MnCsI3 (space group Pm-3m) was studied in r2SCAN, where its average volume per atom equals 40 Å^3/atom. In experiments on MnCsI3 (P63/mmc), the volume is 40.42 Å³/atom (diffraction).
Within r2SCAN+U, WKRb2F6 (space group Fm-3m) is found to have an effective density of states at the valence band edge at 300 K of 3e+21 cm^-3 and an energy separation to the next valence band of the same spin of 0.00 eV.
Within r2SCAN, Pt6Rh2Ta (space group P42/mnm) is found to have an average volume per atom of 15 Å^3/atom.
LiAgUBr6 (space group Pnn2) was studied in r2SCAN+U, where its magnetization equals 0.086 T.